First-principles data

crystal & space group & case & functional & remark & result & lab value \\
\hline
CaBeZn$_2$S$_4$ & P3m1, #156 & - & LDA & - & hole conductivity effective mass (directional harmonic mean) 0.698 mₑ & - \\
MnPdSb4 & P2/m & spins parallel & HSEsol & - & calculated band-gap energy 0.00 eV & - \\
AgBiZnO$_4$ & Imma, #74 & - & r2SCAN & - & first-neighbor distance r(Bi–O) 2.09 Å; first-neighbor distance r(Zn–O) 2.10 Å; first-neighbor distance r(Ag–O) 2.24 Å & - \\
triiron silicide contact on gallium nitride (0001) & - & - & r2SCAN with HSE06 band edges & this method failed its lab check & Φ$_{Bn}$ 1.37 eV; Φ$_{Bp}$ 1.78 eV & - \\
TlAsF6 & R-3 & holes & r2SCAN + SOC & - & maximum S²σ/τ at 300 K 22 ×10¹⁰ W/(m K² s); maximum S²σ/τ at 600 K 28 ×10¹⁰ W/(m K² s); maximum S²σ/τ at 900 K 28 ×10¹⁰ W/(m K² s) & - \\
β-Ga$_2$O$_3$ & C2/m, #12 & vacancy–Sn defect pair (Va$_{\mathrm{Ga}}$–Sn$_{\mathrm{Ga}}$) & PBE0 & Sn_Ga–v_Ga(+2) can rearrange into a lower defect; the host may rearrange around Sn_Ga–v_Ga(+2); Sn_Ga–v_Ga can rearrange into a lower defect & (2+/0) defect level above the top of the valence band 1.67 eV & - \\
BaThBr$_6$ & Pmma, #51 & Y-for-Th substitution & r2SCAN+rVV10 with HSE06 band edges & further charges may be stable & (0/−) defect level above the top of the valence band 0.99 eV; (0/−) defect level below the bottom of the conduction band 3.01 eV & - \\
MgFeW$_2$N$_4$ & P2$_1$/m, #11 & - & r2SCAN & - & density of states at the Fermi level with spin-orbit coupling 0.09 per eV per atom; E$_{coh}$ with spin-orbit coupling 5.76 eV/atom & - \\
Y$_3$Ir$_3$Zn & Cmcm, #63 & - & r2SCAN & - & first-neighbor distance r(Ir–Zn) 2.58 Å; first-neighbor distance r(Ir–Ir) 2.62 Å; first-neighbor distance r(Y–Ir) 2.86 Å & - \\
rutile RuO$_2$ & - & - & MACE-MPA-0 (machine-learned potential) & - & atomic volume 11.0 Å3/atom & volume = 10.45 Å³/atom (diffraction) \\
Co$_{32}$IrB$_{31}$ & Cm, #8 & - & r2SCAN & - & crystal density 8.00 g/cm3; energy relative to competing phases 85 meV per atom; crystal binding energy relative to isolated atoms 5.67 eV/atom; electronic density of states at the Fermi level N(E$_F$) 0.31 per eV per atom & - \\
CaMgSn2As4 & I-4 & - & r2SCAN+rVV10 & - & formation energy per atom -0.46 eV/atom & - \\
InAlP$_2$ & P$\bar{4}$m2, #115 & - & HSE06 & - & calculated band-gap energy 2.14 eV & Al0.5In0.5P (alloy, F-43m): smallest direct gap = 2.69 eV (film, 5 K) \\
C22H24La2O16 & P-1 & - & r2SCAN+rVV10 & - & incompressibility 19 GPa & - \\
Fm-3m ZrO2(110) on F-43m ZnSe(110) & - & - & r2SCAN+rVV10 & - & ideal work of separation 0.627 J m-2; minimum distance across the interface d$_{min}$ 1.90 Å; interfacial dipole energy -0.940 eV & - \\
Zr3TiS8 & R-3m & holes & r2SCAN + SOC & The undoped crystal's own electrons and holes change the coefficient by 10 μV/K or more up to 10¹⁸ per cm³ at 600 K and up to 10¹⁹ at 900 K, and the second set's often at heavier doping and lower temperature too. Those values hang on the gap, and on giving electrons and holes the same relaxation time. r2SCAN usually makes a gap too narrow. HSE06 gives these bands a gap of 1.28 eV & Seebeck coefficient at 300 K and a carrier concentration of 1e+18 cm⁻³ 614 uV/K; Seebeck coefficient at 300 K and a carrier concentration of 1e+19 cm⁻³ 416 uV/K; Seebeck coefficient at 300 K and a carrier concentration of 1e+20 cm⁻³ 219 uV/K; Seebeck coefficient at 300 K and a carrier concentration of 1e+21 cm⁻³ 62 uV/K & - \\
ZnRuO4 & P2/c & - & r2SCAN & - & C44 74.1 GPa; C55 80.0 GPa; C66 41.4 GPa; C15 12.0 GPa; C25 2.3 GPa; C35 0.0 GPa & - \\
ZnTe & F$\bar{4}$3m, #216 & W interstitial defect & r2SCAN+rVV10 with HSE06 band edges & - & (3+/2+) defect level above the top of the valence band 0.22 eV; (3+/2+) defect level below the bottom of the conduction band 2.10 eV; (2+/+) defect level above the top of the valence band 0.77 eV; (2+/+) defect level below the bottom of the conduction band 1.55 eV; (+/0) defect level above the top of the valence band 1.35 eV; (+/0) defect level below the bottom of the conduction band 0.97 eV & - \\
rocksalt ZnO & - & - & PBEsol & - & atomic volume 9.7 Å3/atom & ZnO (P63mc): volume = 11.90 Å³/atom (298 K, diffraction) \\
(100) Ca$_2$Al$_3$ surface & Fdd2, #43 & 5.1 Å thick film & HSE06 & - & E$_{vac}$ − E$_F$ 2.71 eV & - \\
Y2Pt2In & P4/mbm & - & r2SCAN & - & mean Y Bader volume 14.8 Å3; mean Pt Bader volume 27.2 Å3; mean In Bader volume 26.0 Å3 & - \\
TiMnAl6 & P4/mmm & - & r2SCAN & - & PDOS(E$_F$) of titanium 3d orbitals per eV per atom of Ti 0.83; PDOS(E$_F$) of manganese 3d orbitals per eV per atom of Mn 0.65; PDOS(E$_F$) of aluminum 3p orbitals per eV per atom of Al 0.086 & - \\
BaSrTc$_2$O$_6$ & I4/mmm, #139 & - & HSE06 & - & calculated E$_g$^dir 2.86 eV; crystal density 6.78 g/cm3; energy relative to competing phases 9 meV per atom & - \\
Cd$_2$GeSiAs$_4$ & I$\bar{4}$, #82 & Sb-for-Ge substitution, at the chemical potential limit most favorable to the defect & r2SCAN+rVV10 with HSE06 band edges & - & formation energy at the VBM for charge state +1 0.21 eV; formation energy at the VBM for charge state 0 1.22 eV; formation energy at the VBM for charge state -1 2.44 eV & - \\